{"formula": "sodium cadmium antimonide (NaCdSb)", "sg": "No. 62", "case": "121Sb Mössbauer spectrum", "xc": "r2SCAN+rVV10", "Sb isomer shift δ (vs. InSb) [mm/s]": 0.77, "quadrupole coupling eQV_zz at the Sb site [mm/s]": 4.48, "V_zz(Sb) [×10²¹ V/m²]": -10.2, "asymmetry parameter of the electric field gradient at Sb": 0.67}
{"formula": "ScAlIrO6", "sg": "P-31c", "xc": "DFT-HSE06", "calculated E_g^dir [eV]": 1.79}
{"formula": "RhPt6Cu", "sg": "P4/mmm", "xc": "DFT-r2SCAN", "optical reflectivity R at 450 nm [%]": 70, "optical reflectivity R at 550 nm [%]": 74, "optical reflectivity R at 633 nm [%]": 76, "optical reflectivity R at 650 nm [%]": 76}
{"formula": "barium uranium manganese sulfide (Ba₂UMnS₆)", "sg": "No. 225", "case": "+1% axial strain in the [110] direction", "xc": "LDA+U", "total magnetic moment per atom [μB per atom]": 0.50}
{"formula": "ZrAu₈ intermetallic", "sg": "No. 139", "xc": "DFT-r2SCAN", "optical reflectivity R at 450 nm [%]": 49, "optical reflectivity R at 550 nm [%]": 39, "optical reflectivity R at 633 nm [%]": 61, "optical reflectivity R at 650 nm [%]": 65}
{"formula": "Rb2TlSbO4", "sg": "I-4", "xc": "r2SCAN shifted to the HSE06 gap", "static refractive index n(0)": 1.85, "ε_∞": 3.42, "refractive index at 589 nm": 1.92, "Δn (long-wavelength limit)": 0.054, "birefringence Δn at 589 nm": 0.062, "V_d": 14}
{"formula": "tantalum vanadium oxide (TaVO₅)", "sg": "No. 14", "xc": "DFT-r2SCAN", "ΔE_f [eV per atom]": -2.83}
{"formula": "BaIn2As2", "sg": "P2/m", "xc": "r2SCAN+rVV10", "hole effective mass at 15° from the a axis [m_e]": 0.16, "hole effective mass along the b axis [m_e]": 0.63, "hole effective mass at 15° from the normal to the ab plane [m_e]": 1.6}
{"formula": "AlGaN₂(101̄0) covered by AuCu₃", "xc": "r2SCAN with HSE06 band edges", "remark": "this method failed its lab check", "Schottky barrier to the conduction band [eV]": 2.15, "Schottky barrier to the valence band [eV]": 2.04}
{"formula": "La2AlVO6", "sg": "P21/c", "xc": "r2SCAN+U", "highest phonon frequency ω_max [cm^-1]": 750, "⟨ω_ph⟩ [cm^-1]": 349, "θ_D (from mean phonon frequency) [K]": 670, "largest phonon band gap [cm^-1]": 7, "zero-point energy correction [meV atom⁻¹]": 64.9, "specific heat capacity at constant volume c_V (T = 298 K) [J g⁻¹ K⁻¹]": 0.427}
{"formula": "SbSiTe3", "sg": "R-3", "xc": "GW (G0W0@r2SCAN)", "calculated E_g^dir [eV]": 1.02, "quasi-particle pole strength at the valence band top": 0.76, "Z_CBM": 0.77, "calculated energy gap including spin-orbit interaction [eV]": 0.79, "calculated smallest direct gap including spin–orbit coupling (SOC) [eV]": 0.79, "measured": "band gap = 0.6 eV (powder, optical absorption edge)"}
{"formula": "CdZnTe₂(110) covered by CoAl", "xc": "r2SCAN with HSE06 band edges", "remark": "this method failed a lab check: a barrier's change between two contacts on one III–V crystal; this method failed a lab check: a barrier's change between two nitrides or other such compounds on Si or Ge", "Schottky barrier to the conduction band [eV]": 0.61, "Schottky barrier to the valence band [eV]": 0.87}
{"formula": "CaFe₃O(PO₄)₃", "sg": "No. 11", "xc": "r2SCAN+U", "calculated hydrostatic deformation potential of the lowest direct gap (dE/d ln V) [eV]": -3.29, "normalized volume derivative of the magnetic moment, (V/M)(dM/dV)": 0.05, "K [GPa]": 99.3}
{"formula": "HfZr₂NiCu₂Al₃", "sg": "No. 38", "xc": "DFT-r2SCAN", "avg. Im ε_inter for λ from 800 to 2500 nm": 40}
{"formula": "calcium hafnium rhodium arsenide (Ca₂HfRh₄As₃)", "sg": "No. 115", "xc": "DFT-r2SCAN", "V_zz(Ca) [×10²¹ V/m²]": -0.61, "asymmetry parameter of the electric field gradient at Ca": 0.19, "magnitude of the Ca quadrupole coupling constant [MHz]": 0.603, "highest Ca NQR frequency [MHz]": 0.129, "V_zz(Hf) [×10²¹ V/m²]": 4.33, "asymmetry parameter of the electric field gradient at Hf": 0.00}
{"formula": "B₆P", "sg": "No. 64", "xc": "DFT-r2SCAN", "modulus of rigidity (G) [GPa]": 167, "E [GPa]": 388, "measured": "B6P (R-3m): Young's modulus = 454 GPa (polycrystal, nanoindentation); B6P (R-3m): shear modulus = 205 GPa (polycrystal, derived from nanoindentation modulus and X-ray bulk modulus)"}
{"formula": "Na3MnH8", "sg": "I-42m", "xc": "DFT-r2SCAN", "calculated E_g^dir [eV]": 2.13}
{"formula": "Pr(SO4)Cl", "sg": "P21/c", "xc": "DFT-r2SCAN", "elastic constant C46 [GPa]": -4.9}
{"formula": "BiTeI", "sg": "No. 156", "case": "negative charge carriers (e⁻)", "xc": "r2SCAN with spin–orbit coupling", "remark": "The undoped crystal's own electrons and holes change the coefficient by 10 μV/K or more up to 10¹⁸ per cm³ at 600 K and up to 10¹⁹ at 900 K, and the second set's often at heavier doping and lower temperature too. Those values hang on the gap, and on giving electrons and holes the same relaxation time. r2SCAN usually makes a gap too narrow. HSE06 gives these bands a gap of 0.44 eV", "Seebeck coefficient at 600 K and a carrier concentration of 1e+18 cm⁻³ [μV/K]": -233, "Seebeck coefficient at 600 K and a carrier concentration of 1e+19 cm⁻³ [μV/K]": -243, "Seebeck coefficient at 600 K and a carrier concentration of 1e+20 cm⁻³ [μV/K]": -105}
{"formula": "Ga₂AlB₂P₅ (010)", "sg": "No. 8", "case": "film 7.1 angstroms in thickness", "xc": "DFT-HSE06", "valence band maximum below the vacuum level [eV]": 5.89}
{"formula": "La₂MgRh₃Ga₄ intermetallic", "sg": "No. 115", "xc": "DFT-r2SCAN", "ΔE_f [eV per atom]": -0.73}
{"formula": "HgₓCd₁₋ₓTe (x = 0.371)", "sg": "No. 216", "case": "random solid solution", "xc": "r2SCAN+rVV10", "ΔE_f [eV per atom]": -0.38}
{"formula": "Mn₃NbZn₈ intermetallic", "sg": "No. 156", "case": "pressurized to 5 GPa", "xc": "vdW-DF2", "remark": "doubtful: the result may owe much to the strain of another method's geometry", "highest spin moment of any atom [μ_B]": 3.356}
{"formula": "rhombohedral RbTbSe₂(0001)/α-SeO₂(100) interface", "xc": "r2SCAN+rVV10", "work of separation W_sep [J m-2]": 0.60, "shortest interatomic distance across the interface [Å]": 2.77, "potential step due to the interface dipole [eV]": -4.54}
{"formula": "ZrVRh6", "sg": "P4/mmm", "xc": "DFT-r2SCAN", "remark": "metallic, and in good metals electrons carry most of the heat", "Pugh ratio (K/G)": 1.81, "longitudinal wave velocity [km s⁻¹]": 6.28, "shear-wave speed c_s [km s⁻¹]": 3.54, "mean sound velocity v_m [km s⁻¹]": 3.94, "θ_Debye [K]": 483, "glass limit of κ_lat [W/m·K]": 1.3}
{"formula": "LuTi2AlGa3", "sg": "Fmm2", "xc": "PET-OMAD-S (machine-learned potential)", "transverse sound velocity v_t of the polycrystalline aggregate [km s⁻¹]": 2.704, "Debye temperature from elastic constants [K]": 348.8}
{"formula": "lanthanum copper antimonide (La₃Cu₃Sb₄)", "sg": "No. 220", "case": "Sb-site C", "xc": "r2SCAN with HSE06 band edges", "number of unpaired electrons per defect of charge 0": 1, "number of unpaired electrons per defect of charge -1": 0.00}
{"formula": "gadolinium nickel boride (Gd₃Ni₇B₂)", "sg": "No. 194", "case": "(101̄0)-oriented surface", "xc": "DFT-r2SCAN", "electron work function [eV]": 3.31}
{"formula": "bismuth sulfide (Bi₅S₇)", "sg": "No. 12", "case": "neutral S vacancy, Wyckoff position 4i (0.05, 0, 0.78), S-rich limit", "xc": "r2SCAN+rVV10", "remark": "Another defect let the crystal relax to a form that is 8 meV per atom lower, so the crystal may be unstable, though in a metal so small a gain may come from the sampling of k-points", "unrelaxed defect formation energy [eV]": 2.12}
{"formula": "ordered Cd₀.₆Zn₀.₄S", "sg": "No. 119", "xc": "LAK", "ΔE_f [eV per atom]": -1.00}
{"formula": "Mg₃Ag₂ intermetallic", "sg": "No. 139", "xc": "DFT-r2SCAN", "ε_2 at 3 eV excluding the intraband (Drude) term": 5.4, "ε_2 at 5 eV excluding the intraband (Drude) term": 1.4}
{"formula": "W₃Ru intermetallic", "sg": "No. 71", "case": "in the V₃Ru lattice", "xc": "DFT-r2SCAN", "remark": "without LO-TO splitting", "top zone-centre optical mode [cm^-1]": 295}